Calculations on La₄YN₄ (#12) with r²SCAN yield an electric field gradient (EFG) Vzz at yttrium nuclei of 1.68 ×10²¹ V/m² and an asymmetry parameter η of the Y EFG tensor of 0.56.
With HSE, we obtain for NbAu₂ (#191) a unit-cell parameter a of 4.659 Å and a c lattice constant of 2.723 Å. Experiment gives it a = 4.61, c = 2.72 Å (diffraction).
With HSE, we obtain for Co2Ru4Ni6Cu3 (C2/m) (-2.25% uniaxial strain along [010], other dimensions held) a computed bandgap energy of 0.0 eV.
With r²SCAN, we obtain for Ba₂ZnF₆ (#139) (remark: has imaginary modes; without LO-TO splitting) a highest optical phonon frequency at Γ of 475 cm-1.
Calculations on Eu₂BN₂I (#11) with r2SCAN shifted to the HSE06 gap yield a computed absorption onset energy minus bandgap of 0.43 eV, an E_onset (direct absorption, α = 10/μm) of 2.50 eV, an α_dir(589 nm) of 0.35 per μm and an ideal solar cell efficiency η (thickness L = 0.5 μm, direct absorption) of 15.3 %.
With HSE, we obtain for TiTa₄ (#166) (-3.6% biaxial strain in the (0001) plane, other dimensions held) a computed bandgap energy of 0.0 eV.
Calculations on BiGa₂FeO₆ (#146) with GGA-PBEsol (remark: not the ground state) yield a total magnetic moment per atom of 0.5 μB per atom.
Calculations on Sn₅GeSi₃C (#8) (at 1.5 GPa) with GGA-PBEsol (remark: without LO-TO splitting) yield a highest optical phonon frequency at Γ of 554 cm-1.
Calculations on Hf₆C₃O₂N (#12) with r²SCAN yield an interband imaginary permittivity ε″ at 3 eV of 3.5 and an interband imaginary permittivity ε″ at 5 eV of 5.2.
Calculations on AgZn₂InS₄ (#121) (at 300 K) with r²SCAN yield a median free path of the heat carriers of 51 nm, a median group velocity vg of the heat carriers of 1.9 km s⁻¹ and a median lifetime of the phonons responsible for heat conduction of 26 ps.
With r²SCAN, we obtain for Ti5Ta4W2 (P-1) a volume per atom of 17 Å³ per atom.
With r²SCAN, we obtain for LaInSn₂ (#123) an absolute value of the nuclear quadrupole coupling constant of indium of 165 MHz, a highest ν_NQR(In) of 27.5 MHz, an electric field gradient (EFG) Vzz at tin nuclei of 17.7 ×10²¹ V/m² and an asymmetry parameter η of the Sn EFG tensor of 0.46.